Computed values

Nb2CoPd (P4/mmm, no. 123) by r2SCAN (remark: metallic, and in good metals electrons carry most of the heat) → bulk over shear modulus 2.80, longitudinal sound speed 5.45 km/s, transverse sound speed 2.68 km/s, mean sound speed 3.01 km/s, Debye temperature 361 K, minimum lattice thermal conductivity 0.98 W/(m K)
FeBi2 (I4/mcm), (101) surface, 10.9 Å film by HSE12 (remark: doubtful: the result may have an error that comes from the set-up or the analysis) → largest spin moment on one atom 3.171 μB
Sc3Mg6Ag (P21/m) by r2SCAN → magnetic moment 0.09 μB/atom
La7SiBi2N2 (I4/mmm) by r2SCAN+rVV10 → unscreened plasma energy of free electrons 3.18 eV, least unscreened plasma energy over polarisations 1.53 eV, lowest plasmon 11.35 eV, sunlight absorbed by an opaque piece 55 %, daylight through a 10 nm film 38 %, width of hyperbolic range 0.00 eV
NbVMo2 (P4/mmm, no. 123) by r2SCAN → elastic Debye temperature 379.4 K
CaAu6In2 (C2/m, no. 12) by r2SCAN → theoretical band gap 0.00 eV
BaHfN2 (I-42d, no. 122) by r2SCAN + SOC → r2SCAN gap with the coupling 2.59 eV [measured: BaHfN2 (P4/nmm): band gap = 2.17 eV (polycrystal, optical absorption edge)]
Ti3SiC2 MAX phase by revTPSS → elastic constant C33 372 GPa, elastic constant C44 168 GPa, elastic constant C66 146 GPa
Ca5LaN4 (C2/m, no. 12) by r2SCAN → bulk modulus 60 GPa
BaMnFeP2 (I-4m2, no. 119) by HSE06 → theoretical band gap 0.26 eV
HfZrTa2Si2, (100) film, about 8 Å thick, with Mo for the outermost Ta by r2SCAN → magnetic moment 0.17 μB/atom
PNO (I212121), +1.6% uniaxial strain along [100], other dimensions held by PBEsol → lowest optical phonon at the zone centre (negative if imaginary) 208.1 cm⁻¹, mean electronic relative permittivity 3.210, long-wavelength refractive index (mean over directions) 1.792
Zr2RuZn3 (R-3m) by r2SCAN → formation energy -0.38 eV/atom
Li19Sc4RhGa8 (F-43m, no. 216) by r2SCAN → density 3.14 g/cm³, energy above competing phases 55 meV/atom, cohesive energy 2.61 eV/atom, states at Fermi level 0.58 per eV per atom
delta-MoN (P63mc) by r2SCAN (remark: has imaginary modes; without LO-TO splitting) → highest zone-center phonon 646 cm-1
Sc2TiNb3Mo3Ga3 (Cmm2, no. 35) by PBEsol (remark: doubtful: it relaxed to a cell whose proportions differ from the given one's by over 8%) → density of states within about 0.4 eV of the Fermi level 0.640 states/eV per atom, shear modulus (Hill average) 56.75 GPa, Young's modulus (Hill average) 150.9 GPa, highest zone-centre vibration of the computed cell 282.8 cm⁻¹, energy of mixing from TiNbMoGa and ScNbMoGa in the P4mm structure 6.446 meV/atom, Poisson's ratio (Hill average) 0.330